## Ca6MgGa5 (Cmmm)
r2SCAN results
imaginary part of the interband dielectric function at 0.5 eV: 51
imaginary part of the interband dielectric function at 0.75 eV: 21
imaginary part of the interband dielectric function at 1 eV: 13
imaginary part of the interband dielectric function at 1.25 eV: 14
imaginary part of the interband dielectric function at 1.5 eV: 15
imaginary part of the interband dielectric function at 2 eV: 12

## GdNi2Ga3 (P6/mmm)
r2SCAN results
Ni NQCC (absolute value): 5.10 MHz
highest zero-field quadrupole resonance frequency of the Ni nuclei: 2.55 MHz
electric field gradient V_zz at Ga: -7.80 ×10²¹ V/m²
η_Q(Ga): 0.18
Ga NQCC (absolute value): 32.3 MHz
highest zero-field quadrupole resonance frequency of the Ga nuclei: 16.2 MHz

## K3Gd3O5NH (Cmc21)
r2SCAN results
remark: the magnetic order is undecided
net spin moment: 0.00 μ_B/atom

## cuprite (Cu2O), hydrogen–hydrogen defect pair (H_i–H_i)
r2SCAN results
remark: the host may rearrange around H_i–H_i(-2)
metastable (−2/−1) thermodynamic transition level above the valence band edge: 1.07 eV

## BiGaTi2S6 (P21/m)
r2SCAN results
ħω_p: 0.59 eV
v_F,rms: 1.43 ×10⁵ m/s
ρ·λ: 220 ×10⁻¹⁶ Ω m²
ω_p,min: 0.31 eV
plasma frequency along the direction where it is highest: 0.83 eV
electrical resistivity times electron mean free path (ρ·λ) for transport along the best axis: 132 ×10⁻¹⁶ Ω m²

## LiAlAs2O7 (C2)
r2SCAN results
ferroelectric switching barrier (upper bound): 640 meV atom⁻¹
upper limit on the intrinsic ferroelectric switching field E_sw: 349 MV/cm
energy of the nonpolar reference structure relative to the polar phase: 500 meV atom⁻¹

## YMgZn4 (P6/mmm)
r2SCAN results
electric field gradient V_zz at Zn: 4.24 ×10²¹ V/m²
η_Q(Zn): 0.00
Zn NQCC (absolute value): 12.5 MHz
highest zero-field quadrupole resonance frequency of the Zn nuclei: 3.75 MHz

## Li2PtBr6 (P-31m), freestanding sheet, 2 monolayers
rVV10 results
energy of cleavage: 0.25 J/m^2

## Cd3ZnTe4 (I-42m)
r²SCAN+rVV10 results
CBM effective mass: 0.10 mₑ

## MgFeV(P2O7)2 (P1), at 300 K
r²SCAN+U results
third-order force as a percentage of the second-order force for classical thermal displacements: 13
percent 4-phonon contribution to τ⁻¹ of heat-carrying phonons: 15
coherences' conductivity κ_C as a percentage of total lattice thermal conductivity: 12

## monolayer Bi2Se3 on Cr(110)
r²SCAN+rVV10 results
remark: the sheet didn't stay whole
ideal work of separation (unrelaxed): 4.83 J/m^2
interfacial spacing: 1.88 Å
WF of the contact: 4.94 eV
vacuum level (VL) shift due to the added sheet: 0.0288 eV

## LaAlSeS (Pm), +1.6% biaxial strain in the (001) plane
HSE06 results
wavenumber of the lowest-lying optical phonon at the Brillouin zone centre (negative if imaginary): 118.9 cm^-1

## TeS2 (C2), at 4 GPa
HSE06 results
theoretical band gap E_g: 1.34 eV

## NaSrHO (Amm2)
r2SCAN results
shear elastic modulus: 36 GPa
elastic modulus: 88 GPa

## SrGe(BO3)2 (R-3), (10-14)-oriented surface
r2SCAN results
surface energy γ: 0.71 J/m^2

## SnP2N4 (Cmm2), 300 K
r2SCAN results
median mean free path (MFP) of heat-conducting phonons: 270 nm
median group velocity of heat-carrying phonons: 3.6 km s⁻¹
median relaxation time of heat-carrying phonons: 62 ps

## Fe5Be5GaSi4 (I4)
r2SCAN results
crystal density: 5.75 g/cm³
energy above the convex hull of competing phases: 100 meV atom⁻¹
atomisation energy per atom: 4.41 eV atom⁻¹
electronic DOS g(E_F): 0.41 per eV per atom

## Ti2AlN (P63/mmc)
r2SCAN results
shortest Ti–N distance: 2.08 Å
shortest Ti–Al distance: 2.82 Å

## PbTe (P63/mmc), under biaxial strain of +2.4% in the (11-20) plane, other dimensions fixed
rev-vdW-DF2 results
wavenumber of the lowest-lying optical phonon at the Brillouin zone centre (negative if imaginary): -55.79 cm^-1

## TlAg2SrCl8 (P2/m)
r²SCAN+rVV10 results
energy above the ground-state hull: 58 meV atom⁻¹
atomisation energy per atom: 3.02 eV atom⁻¹
crystal density: 4.12 g/cm³
formation energy with SOC: -1.246 eV atom⁻¹

## PtAgIn4 (P4/mmm)
r2SCAN results
dip position in the reflection spectrum: 600 nm
R_min at the reflectivity dip: 59 %

## C3H8INO2 (P21/c)
r²SCAN+rVV10 results
volume per atom: 11.4 Å^3/atom
experiment: volume 11.74 Å³/atom (100 K, diffraction)

## InGaZnO4 (P2/m), vacancy–lithium defect pair (V_Ga–Li_Zn), ordered alloy
HSE06 results
remark: Li_Zn–v_Ga(0) can rearrange into a lower defect; the host may rearrange around Li_Zn–v_Ga(-1); Li_Zn–v_Ga can rearrange into a lower defect
(−1/0) thermodynamic transition level above the valence band edge: 1.64 eV
(−1/0) thermodynamic transition level below the conduction band edge: 1.34 eV

## C32H30O8S2 (P-1)
HSE06 results
theoretical minimum direct energy gap: 1.15 eV
bandgap calculated with spin–orbit coupling (SOC): 1.15 eV

## Ca2Cu2Au (C2/m)
r2SCAN results
elastic tensor component C44: 26.4 GPa
elastic tensor component C55: 24.9 GPa
elastic tensor component C66: 27.3 GPa
elastic tensor component C15: 2.9 GPa
elastic tensor component C25: 8.8 GPa
elastic tensor component C35: 4.5 GPa

## Rb3WF8 (Cmc21)
r²SCAN+U results
electric field gradient V_zz at W: 41.7 ×10²¹ V/m²
η_Q(W): 0.02

## CdPdF6 (R-3), electrons
r²SCAN with spin–orbit coupling results
(S²σ/τ)_max at T = 300 K: 22 ×10¹⁰ W/(m K² s)
(S²σ/τ)_max at T = 600 K: 30 ×10¹⁰ W/(m K² s)
(S²σ/τ)_max at T = 900 K: 31 ×10¹⁰ W/(m K² s)

## BaRuF6 (R-3m)
r2SCAN results
number of electrons in occupied 5p states per Ba atom: 6.0
occupied Ba 5p band centre relative to the VBM: -11.51 eV
number of electrons in occupied 4d states per Ru atom: 5.6
occupied Ru 4d band centre relative to the VBM: -4.11 eV
number of electrons in occupied 2p states per F atom: 5.6
occupied F 2p band centre relative to the VBM: -4.79 eV

## indium silicon oxide glass (Si/(In+Si) = 0.15)
r²SCAN+rVV10 results
remark: a learned potential made the glass
mass per unit volume: 6.212 g/cm³
Young's modulus E: 105.006 GPa
average number of nearest neighbors per cation: 5.421
average bond distance: 2.102 Å
ΔE_form: -1.986 eV atom⁻¹

## In2BiP (I-42d)
r²SCAN+rVV10 results
crystal density: 6.29 g/cm³
energy above the convex hull of competing phases: 37 meV atom⁻¹
atomisation energy per atom: 3.01 eV atom⁻¹
electronic DOS g(E_F): 0.00 per eV per atom

## UH4C8O6 (P-1)
r²SCAN+rVV10 results
elastic tensor component C44: 35.9 GPa
elastic tensor component C55: 24.0 GPa
elastic tensor component C66: 15.8 GPa
elastic tensor component C14: -19.5 GPa
elastic tensor component C15: -15.3 GPa
elastic tensor component C16: 16.2 GPa

## BaSe2S (P21)
r²SCAN+rVV10 results
bulk modulus: 39 GPa